{"formula": "Hf2PdO", "sg": "Cmcm", "xc": "BEEF-vdW", "V/N [Å3/atom]": 15}
{"formula": "potassium ferrate(V) (K₃FeO₄)", "sg": "#139", "xc": "HSE03", "V/N [Å3/atom]": 18, "lab value": "K3FeO4 (Pnma): volume 17.15 Å³/atom (diffraction)"}
{"formula": "GaScCa₂O", "sg": "#123", "xc": "r2SCAN meta-GGA", "V/N [Å3/atom]": 20}
{"formula": "La6Al3S14", "sg": "P3", "xc": "r2SCAN meta-GGA", "V/N [Å3/atom]": 24}
{"formula": "Bi₂SbAs₅Te₆", "sg": "#6", "xc": "r2SCAN meta-GGA", "V/N [Å3/atom]": 30}
{"formula": "Pd₂Ni₂Ti₂ZrAs₄", "sg": "#6", "xc": "r2SCAN meta-GGA", "V/N [Å3/atom]": 16}
{"formula": "lead metastannate (PbSnO₃)", "sg": "#12", "case": "+1.5% biaxial strain in the (001) plane", "xc": "rev-vdW-DF2", "V/N [Å3/atom]": 16, "lab value": "unstrained PbSnO3 (Fd-3m): volume 15.39 Å³/atom (diffraction)"}
{"formula": "Y2In", "sg": "Cmcm", "xc": "r2SCAN meta-GGA", "V/N [Å3/atom]": 29, "lab value": "Y2In (P63/mmc): volume 28.26 Å³/atom (diffraction)"}
{"formula": "Fe₂OTeCl₂", "sg": "#59", "case": "at 1 GPa", "xc": "r2SCAN+rVV10", "V/N [Å3/atom]": 19}
{"formula": "InHf₅", "sg": "#65", "xc": "DFT (PBEsol)", "V/N [Å3/atom]": 21}
{"formula": "Mn₄MgSi₈O₂₂", "sg": "#1", "xc": "r2SCAN+U", "V/N [Å3/atom]": 12}
{"formula": "Nb3Te2Se4", "sg": "P3m1", "xc": "r2SCAN+rVV10", "V/N [Å3/atom]": 25}